Compound	Space group	Case	Theory	Remark	Result	lab value
BaMg2FeH8(10-10) surface	No. 164	MgH2 termination above 2 H, from the bulk band edges	r2SCAN	-	E_vac − E_CBM 2.2 eV	-
Li2Ti7Nb6O30	P3	-1.5% uniaxial strain along [1-100]	DD-PBE0	-	calculated VBM–CBM gap 4.1 eV	-
10H-carborundum	No. 156	point defect P_{Si}, site 1c at 2/3 1/3 0.7	HSE06	-	(0/1+) thermodynamic transition level above the valence band edge 2.84 eV; (0/1+) thermodynamic transition level below the conduction band edge 0.07 eV	SiC (4H, P63mc): defect level below the conduction band = 60 meV (for P, donor, hexagonal Si site); SiC (6H, P63mc): defect level below the conduction band = 0.085 eV (for P, donor, shallower of two levels)
wurtzite GaN	P63mc	+3% biaxial strain in the (10-10) plane, other dimensions held	GFN1-xTB (tight binding)	without LO-TO splitting	maximum zone-center phonon frequency (no LO-TO splitting) 417 cm^-1	unstrained GaN (P63mc): highest zone-centre phonon = 692 cm⁻¹ (300 K, inelastic x-ray scattering)
K2AgTaS4	Fddd	holes	HSE06+SOC	-	S (900 K, doping 1e+18 cm⁻³) 753 uV/K; S (900 K, doping 1e+19 cm⁻³) 555 uV/K; S (900 K, doping 1e+20 cm⁻³) 358 uV/K; S (900 K, doping 1e+21 cm⁻³) 174 uV/K	-
Mg6ZnMnO8	No. 123	at 600 K	r2SCAN+U	-	phonon frequency below which 50% of the heat is carried for a grain size of 100 nm 126 cm^-1; phonon frequency below which 90% of the heat is carried for a grain size of 100 nm 373 cm^-1	-
LiV2O5	Pmn21	-	r2SCAN+U	-	distance to the convex hull 52 meV atom⁻¹; volumetric mass density 3.32 g/cc	-
HfCuSiAs	No. 129	-	r2SCAN	-	direction-averaged coefficient of linear thermal expansion (CLTE) at 300 K 10.8 ppm/K; average linear CTE (300–1000 K) 11.4 ppm/K; fully quasi-harmonic thermal expansion coefficient at 300 K 11.5 ppm/K; average Gruneisen parameter at 300 K 1.77; thermal pressure slope αV·KT at 300 K 4.3 MPa/K; zero-point volume expansion 0.45 % of volume	-
Y2PtO5	No. 12	no spin	r2SCAN	-	volumetric mass density 7.00 g/cc; cohesive energy per atom 6.22 eV atom⁻¹	-
NbNO2F6	No. 12	at 1.5 GPa	HSE06+BSE	-	binding energy Eb of the lowest-energy direct exciton 3.014 eV; optical gap (lowest bright exciton) 4.354 eV; refractive index at λ = 589 nm from the Bethe–Salpeter equation 1.673	-
La2AgAl2	No. 12	-	r2SCAN	-	width of the photon-energy range with hyperbolic dispersion 0.00 eV; ⟨ε2^inter⟩ (800–2500 nm) 37	-
CaZn2PCl3	No. 6	-	r2SCAN	-	formation energy per atom -1.4 eV atom⁻¹	-
Mo2Ru	P4/mmm	-	r2SCAN	-	DOS near EF (about ±0.2 eV) 1.255 states/eV per atom; ħω_p (directional average) 5.671 eV; in-plane Drude plasma frequency 5.618 eV; Drude ħω_p (c-axis component) 5.776 eV; (ρλ)_avg over directions 6.730 10⁻¹⁶ Ω m²; ρλ perpendicular to the c-axis 6.662 10⁻¹⁶ Ω m²	-
OsAl	No. 221	-	r2SCAN	-	magnetization M 0.0 μB per atom	-
Te-Sb-As glass (8 at.% Sb and 6 at.% As, balance Te)	-	-	r2SCAN+rVV10	a learned potential made the glass	harmonic specific heat at 500 K 0.200 J g⁻¹ K⁻¹; harmonic specific heat at 600 K 0.200 J g⁻¹ K⁻¹	-
BaAcSbTe	No. 160	-	r2SCAN+SOC	-	r²SCAN bandgap including SOC 0.64 eV	-
Li2ReCl6	No. 148	-	r2SCAN+rVV10	-	conduction-band effective mass 7.40 m_e	-
langasite-type Sr3Fe3Si2NbO14	-	spins 120° order	PBEsol	-	ΔE vs. the FM-start solution -72.32 meV per Fe atom	-
Gd2ZnSb4	No. 115	Mössbauer hyperfine parameters of 121Sb	r2SCAN+rVV10	-	average Mössbauer isomer shift (IS) referenced to InSb -0.06 mm/s	-
CaSb2Te4	R-3m	-	r2SCAN	-	calculated VBM–CBM gap 0.9 eV	-
CoPd	P4/mmm	-	r2SCAN	-	volume-specific absorption cross-section σ_abs/V of a small sphere in H₂O (400–700 nm) 15 μm²/μm³; volume-specific absorption cross-section σ_abs/V of a small sphere in H₂O (700–1350 nm) 3.6 μm²/μm³	-
SmCrO4	I4122	-	r2SCAN+U and HSE06	signs depend on the cell's orientation	piezoelectric stress constant (e14) 0.14 C m⁻²	-
Hf6VAs2	No. 189	-	r2SCAN	-	volume 19 Å^3/atom	-
CrPd6In	No. 123	-	r2SCAN	metallic, and in good metals electrons carry most of the heat	Pugh's ratio B/G 3.33; longitudinal wave speed cL 4.58 km s⁻¹; shear-wave speed cs 2.12 km s⁻¹; mean sound velocity vm 2.39 km s⁻¹; Debye temp. 286 K; κL,min 0.79 W/m-K	-